First-principles data

* Cd2GeSiP4 (I-4, no. 82): r2SCAN meta-GGA heat capacity Cv at 50 K 47.2 J/(mol K), heat capacity Cv at 100 K 92.8 J/(mol K), heat capacity Cv at 200 K 150.4 J/(mol K), heat capacity Cv at 298 K 173.6 J/(mol K), heat capacity Cv at 600 K 192.8 J/(mol K), heat capacity Cv at 1000 K 196.8 J/(mol K)
* HfV2O (Cmmm, no. 65): PBEsol+DMFT electronic specific-heat coefficient γ 15.224 mJ/(mol K²)
* CaZrN2 (R-3m, no. 166): DFT (PBEsol) S(298.15 K) 72.32 J/(mol K)
* Ba6RhAu2 (P21/c): r2SCAN meta-GGA hull distance 0.0 meV atom⁻¹, cohesive energy 3.20 eV per atom, D(EF) 0.66 per eV per atom, γ_band 13.95 mJ/(mol K²), theoretical density 5.60 g/cm³, spin-orbit-corrected formation energy per atom -0.467 eV per atom
* Sr2NiTeO6 (P2_1/c, no. 14): r2SCAN+U lattice vibrational entropy at 50 K 15 J/(mol K), lattice vibrational entropy at 100 K 58 J/(mol K), lattice vibrational entropy at 200 K 148 J/(mol K), lattice vibrational entropy at 298 K 220 J/(mol K), lattice vibrational entropy at 600 K 373 J/(mol K), lattice vibrational entropy at 1000 K 495 J/(mol K)
* NiBBi (P-1, no. 2): PET-MAD, harmonic, at constant volume, on a structure that the potential relaxed and DFT didn't harmonic vibrational heat capacity at T = 298 K using a machine-learning force field (MLFF) 62.1 J/(mol K)
* Cu3Ag (P2_1/m, no. 11): r2SCAN meta-GGA hull distance 93 meV atom⁻¹, cohesive energy 3.54 eV per atom, D(EF) 0.28 per eV per atom, γ_band 2.60 mJ/(mol K²), theoretical density 9.54 g/cm³
* HoGa3 (P6_3/mmc, no. 194): r2SCAN meta-GGA hull distance 11 meV atom⁻¹, D(EF) 0.27 per eV per atom, γ_band 2.56 mJ/(mol K²), theoretical density 8.32 g/cm³ [experiment: HoGa3 (δ, β-PuAl3 type, P63/mmc): density = 8.26 g/cm³ (X-ray diffraction)]
* cinnabar (HgS) (P3221): PET-OMAD-S (machine-learned potential) S(298.15 K) 86.32 J/(mol K) [experiment: standard entropy = 82.4 J/(mol K) (at 298 K)]
* FeB2 (iron diboride) (Pnma, no. 62): r2SCAN meta-GGA lattice vibrational entropy at 50 K 0.3 J/(mol K), lattice vibrational entropy at 100 K 2.7 J/(mol K), lattice vibrational entropy at 200 K 15.3 J/(mol K), lattice vibrational entropy at 298 K 31.2 J/(mol K), lattice vibrational entropy at 600 K 71.4 J/(mol K), lattice vibrational entropy at 1000 K 106.5 J/(mol K)
* BaPdInGa (R3m, no. 160): r2SCAN meta-GGA hull distance 100 meV atom⁻¹, cohesive energy 3.45 eV per atom, D(EF) 0.76 per eV per atom, γ_band 7.16 mJ/(mol K²), theoretical density 6.58 g/cm³
* La3YP4 (Pm-3m): PET-OMAD-S (machine-learned potential) mean coefficient of linear thermal expansion at T = 300 K 7.018 ppm/K, average Grüneisen parameter at 300 K 1.154, isobaric heat capacity at 300 K 191.68 J/(mol K), S(298.15 K) 291.92 J/(mol K)
* HfVTe4 (C2/m): r2SCAN+rVV10 hull distance 71 meV atom⁻¹, cohesive energy 4.30 eV per atom, D(EF) 0.40 per eV per atom, γ_band 5.64 mJ/(mol K²), theoretical density 7.21 g/cm³, spin-orbit-corrected formation energy per atom -0.696 eV per atom
* Cs5Br4Cl (Immm, no. 71): r2SCAN+rVV10 lattice vibrational entropy at 50 K 154 J/(mol K), lattice vibrational entropy at 100 K 300 J/(mol K), lattice vibrational entropy at 200 K 465 J/(mol K), lattice vibrational entropy at 298 K 563 J/(mol K), lattice vibrational entropy at 600 K 736 J/(mol K), lattice vibrational entropy at 1000 K 864 J/(mol K)
* La2Ni3AuSn4 (P-4m2, no. 115): r2SCAN meta-GGA hull distance 23 meV atom⁻¹, cohesive energy 4.43 eV per atom, D(EF) 0.49 per eV per atom, γ_band 11.6 mJ/(mol K²), theoretical density 8.82 g/cm³, spin-orbit-corrected formation energy per atom -0.606 eV per atom
* Hf3GeN2 (P6_3/mmc, no. 194): r2SCAN meta-GGA hull distance 97 meV atom⁻¹, cohesive energy 6.84 eV per atom, D(EF) 0.28 per eV per atom, γ_band 3.90 mJ/(mol K²), theoretical density 12.66 g/cm³, spin-orbit-corrected formation energy per atom -1.409 eV per atom